Simulation summary

compound; space group; functional; result; expt.
orthorhombic scandium platinum silicide Sc₂PtSi; No. 38; r²SCAN; "convex hull distance ΔE_hull 12 meV per atom; cohesive energy (E_coh) 5.69 eV/atom; Fermi-level density of states 0.45 per eV per atom; unrenormalized Sommerfeld coefficient γ_0 4.28 mJ/(mol K²); volumetric mass density 6.99 g/cm3; formation energy with SOC -1.085 eV/atom"; -
cubic intermetallic Co₇Ir; No. 225; r²SCAN; "cohesive energy (E_coh) 5.01 eV/atom; Fermi-level density of states 0.68 per eV per atom; unrenormalized Sommerfeld coefficient γ_0 12.88 mJ/(mol K²); volumetric mass density 10.91 g/cm3; formation energy with SOC 0.011 eV/atom"; -
orthorhombic intermetallic Au₈Zn; No. 71; r²SCAN; "convex hull distance ΔE_hull 7 meV per atom; cohesive energy (E_coh) 3.27 eV/atom; Fermi-level density of states 0.29 per eV per atom; unrenormalized Sommerfeld coefficient γ_0 6.21 mJ/(mol K²); volumetric mass density 17.64 g/cm3; formation energy with SOC -0.062 eV/atom"; -
monoclinic titanium tantalum indium carbide Ti₄Ta₂In₃C₃; No. 15; r²SCAN; "convex hull distance ΔE_hull 0.0 meV per atom; cohesive energy (E_coh) 6.11 eV/atom; Fermi-level density of states 0.43 per eV per atom; unrenormalized Sommerfeld coefficient γ_0 12.0 mJ/(mol K²); volumetric mass density 8.51 g/cm3; formation energy with SOC -0.716 eV/atom"; -
trigonal intermetallic CoCu₂In₃; No. 164; PBEsol+DMFT; γ 6.240 mJ/(mol K²); -
tetragonal ClCsO₄; No. 85; a learned potential, harmonic, at constant volume, on a structure that the potential relaxed and DFT didn't; harmonic heat capacity at 298 K by a learned potential 102.0 J/(mol K); ClCsO4 (Pnma): heat capacity = 108.3 J/(mol K) (298.15 K, evaluated compilation)
orthorhombic intermetallic Ag₇Au₃In₂; No. 65; r²SCAN; "convex hull distance ΔE_hull 101 meV per atom; cohesive energy (E_coh) 2.95 eV/atom; Fermi-level density of states 0.27 per eV per atom; unrenormalized Sommerfeld coefficient γ_0 7.6 mJ/(mol K²); volumetric mass density 11.07 g/cm3; formation energy with SOC -0.016 eV/atom"; -
hexagonal intermetallic TiCo₃; No. 194; PBEsol+DMFT; γ 22.144 mJ/(mol K²); -